Computed values

compound  symmetry  system  functional  remark  result  experiment
UNbC2  R-3m  -  r2SCAN  -  elastic shear modulus 140 GPa; modulus of elasticity in tension 346 GPa  -
Sr2NiAs2  C2/m  -  r2SCAN  -  unscreened free-electron (Drude) plasma energy 2.33 eV; smallest eigenvalue of the unscreened plasma frequency tensor 0.91 eV; first (lowest) plasmon energy 13.48 eV; opaque-surface solar absorptance α_sol 61 %; visible light transmission (VLT) through a 10 nm film 40 %; spectral width of the hyperbolic regime 0.48 eV  -
LiLuZn  P-62m  -  vdW-DF-cx  doubtful: it includes the strain energy of another functional's geometry  E_f -0.1 eV/atom  -
LaScGa2  P4/mmm  -0.5% uniaxial strain along [001]  LDA  -  electronic DOS in a window of about ±0.2 eV centered on the Fermi energy 0.592 states/eV per atom; average Fermi velocity 3.673 10⁵ m/s; E(ε) − E(0) 0.158 meV atom⁻¹; uniaxial tensile stress (negative in compression) -0.441 GPa  -
Na4LiAt5  R-3m  -  r²SCAN+rVV10  -  formation energy relative to the convex hull 4 meV atom⁻¹; mass per unit volume 5.54 g/cm³; energy of formation including the spin-orbit interaction -1.118 eV/atom  -
CaNi(SeO4)2  R-3  -  r²SCAN+U  -  m_h (∥ ab) 3.1 m₀; effective hole mass along the crystallographic c axis 12 m₀  -
RbVP2O7  P2_1/c  -  r²SCAN+U  -  absolute value of the nuclear quadrupole coupling constant of vanadium 11.3 MHz; highest NQR transition frequency for V 2.43 MHz  -
Ir3Ge  I4/mcm  -  r2SCAN  -  calculated electronic band gap E_g with SOC included 0.00 eV  -
BaNiO3  P63mc  -  r2SCAN  doubtful  volume 13 Å³/atom  volume = 13.20 Å³/atom (diffraction)
Co2FeO4  Imma  -  r²SCAN+U  -  lowest optic-mode frequency ω_opt,min 157 cm^-1  -
Sr2SnS4  Ama2  neutral S vacancy, site 8c at 0.05 0.27 0.16, S-rich  r²SCAN+rVV10  -  E_f (unrelaxed) 2.75 eV; change in total magnetic moment 0.0 μB  -
Au8Ge  I4/mmm  (110) surface, 18.5 Å thin film  PBEsol  -  γ_surf 1.1 J m-2  -
CsMgSbBr6  P312  pressurized to 3 GPa  HSE06  -  softest optical mode frequency at q = 0 (negative if unstable) -26.43 cm^-1  -
Zr4InC2As  P-6m2  -  r2SCAN  -  wavelength at the reflectance minimum 390 nm; reflectivity at the bottom of the spectral dip 40 %  -
Ga3AlP2As2  Amm2  Ge dopant on an As site, on 1 of 8 sublattice sites  rev-vdW-DF2  doubtful: it includes the strain energy of another functional's geometry  ΔE_sub 1.4 eV  -
YPtZnGe2  I-4m2  -  r2SCAN  -  PDOS(E_F) of yttrium 4d orbitals per eV per atom of Y 0.37; PDOS(E_F) of platinum 5d orbitals per eV per atom of Pt 0.15; PDOS(E_F) of zinc 3d orbitals per eV per atom of Zn 0.008; PDOS(E_F) of germanium 4s orbitals per eV per atom of Ge 0.025; PDOS(E_F) of germanium 4p orbitals per eV per atom of Ge 0.16  -
Sc2PdAl8  P4/mmm  -  r2SCAN  -  interband imaginary permittivity ε″ at 0.5 eV 22; interband imaginary permittivity ε″ at 0.75 eV 18; interband imaginary permittivity ε″ at 1 eV 23; interband imaginary permittivity ε″ at 1.25 eV 27; interband imaginary permittivity ε″ at 1.5 eV 27; interband imaginary permittivity ε″ at 2 eV 28  -
Pt substituting for Ni at the NiGe(101)/Ge(111) interface  -  at a coverage of 0.9 × 10¹⁴ atoms cm⁻²  r2SCAN  an idealized interface; this method failed its lab check  interfacial segregation energy relative to bulk NiGe -0.27 eV; ΔSBH for electrons (doped − undoped) -0.01 eV  -
D022 NbPd3  I4/mmm  -  HISS  -  electronic DOS in a window of about ±0.4 eV centered on the Fermi energy 0.331 states/eV per atom  -
LiSbF6  R-3  at 300 K  r2SCAN  -  frequency at 50% cumulative lattice thermal conductivity 47 cm^-1; frequency at 90% cumulative lattice thermal conductivity 180 cm^-1  -
SrMgF4  Cmc21  interstitial H  DD-RSH-CAM  -  (-1/+1) CTL above the VBM 9.40 eV; (-1/+1) CTL below the CBM 3.97 eV  -
Sr2Ni4GaGe3  P-4m2  -  r2SCAN  -  E_f -0.5 eV/atom  -
TaCu2Al  P4/mmm  neutral missing Al atom, 32-site supercell  r²SCAN+SOC  -  electronic DOS in a window of about ±0.4 eV centered on the Fermi energy 0.521 states/eV per atom  -
Y2CuZn  P4/mmm  -  r2SCAN  -  interband imaginary permittivity ε″ at 0.5 eV 78; interband imaginary permittivity ε″ at 0.75 eV 27; interband imaginary permittivity ε″ at 1 eV 23; interband imaginary permittivity ε″ at 1.25 eV 17; interband imaginary permittivity ε″ at 1.5 eV 12; interband imaginary permittivity ε″ at 2 eV 12  -
BaRh12B6  R-3m  -  r2SCAN  -  PDOS(E_F) of barium 5d orbitals per eV per atom of Ba 0.21; PDOS(E_F) of rhodium 4d orbitals per eV per atom of Rh 1.08; PDOS(E_F) of boron 2p orbitals per eV per atom of B 0.14  -
TaRhCo  P6_3/mmc  +3% isotropic strain within the (0001) plane  WC  -  electronic DOS in a window of about ±0.2 eV centered on the Fermi energy 1.006 states/eV per atom  -
La3CuON2  P4/mmm  -  r2SCAN  -  volume 17 Å³/atom  -
Na2Ca2Si5O13  P-1  -  r2SCAN  -  magnetic moment per atom 0.0 μB/atom  -
Mg2TeS  Pm  -  PET-OMat-S (machine-learned potential)  -  volume 28 Å³/atom  -
hexagonal Cu3P  -  -  r²SCAN+rVV10  -  magnetic moment per atom 0.0 μB/atom  -
Ba2GeO4  P21/m  -  r2SCAN  -  bulk modulus B_0 51 GPa  -
SrRhCuGe2  I-4m2  -  r2SCAN  -  R at λ = 450 nm 44 %; R at λ = 550 nm 30 %; R at λ = 633 nm 41 %; R at λ = 650 nm 48 %  -